We ran r²SCAN+rVV10 on monoclinic CuGaZrTe₃ in #11 and found that its hydrostatic bulk modulus is 35.5 GPa. When monoclinic CaNiP₄O₁₂ in #15 is calculated with r²SCAN+U, the elastic constant (C11) is 93.1 GPa, the elastic constant (C12) is 32.4 GPa, the elastic constant (C13) is 29.0 GPa, the elastic constant (C22) is 130 GPa, the elastic constant (C23) is 54.7 GPa and the elastic constant (C33) is 71.9 GPa. We ran DFT-r2SCAN on the (001) surface of orthorhombic Cs₂Li₂CuGaS₄ in #72 (remark: may be polar) and found that its surface energy is 0.9 J/m2. When the (20-21) surface of hexagonal Sc₂MgO in #194 is calculated with DFT-r2SCAN, the surface energy is 1.1 J/m2. We ran DFT-HSE06 on a nearest-neighbor B_C–Hᵢ pair in 4H-SiC in #186 and found that its net spin moment (charge 0) is 0 μB and its net spin moment (charge -2) is 0 μB. We ran DFT-HSE06 on hexagonal Rb₂PuSi₃O₉ in #176 and found that its calculated band gap is 3.5 eV. When a neutral O vacancy in Na2MgHfO4 in P2/m (O-rich) is calculated with DFT-r2SCAN, the formation energy is 7.1 eV. When Hf2MoAu in P4/mmm is calculated with DFT-r2SCAN, the mean Bader charge (Hf) is 1.32 e, the mean Bader charge (Mo) is -1.10 e and the mean Bader charge (Au) is -1.53 e. When 211 MAX phase Nb₂AlC is calculated with DFT-r2SCAN, the electron phonon coupling lambda is 0.35, the three lowest branches share of lambda is 20 %, the superconducting temperature is 0.14 K, the superconducting temperature anisotropic is 0.16 K, the superconducting temperature by McMillan's formula is 0.15 K and the superconducting temperature by Allen and Dynes formula is 0.16 K. As measured, it has a superconducting temperature of 0.44 K (roughly). We ran r²SCAN+rVV10 on orthorhombic Ag₂SiTe₃ in #36 and found that its elastic constant (C11) is 65.2 GPa, its elastic constant (C12) is 40.0 GPa, its elastic constant (C13) is 33.6 GPa, its elastic constant (C22) is 68.5 GPa, its elastic constant (C23) is 34.3 GPa and its elastic constant (C33) is 80.5 GPa. When the (01-12) surface of rhombohedral Ta₇Fe₆ in #166 (half a plane of Ta termination above Ta and Fe) is calculated with DFT-r2SCAN, the surface energy is 3.0 J/m2. We ran DFT-r2SCAN on monoclinic Cu₂Ag₃Au₄ in #12 and found that its reflectance (450 nm) is 51 %, its reflectance (550 nm) is 68 %, its reflectance (633 nm) is 85 % and its reflectance (650 nm) is 88 %.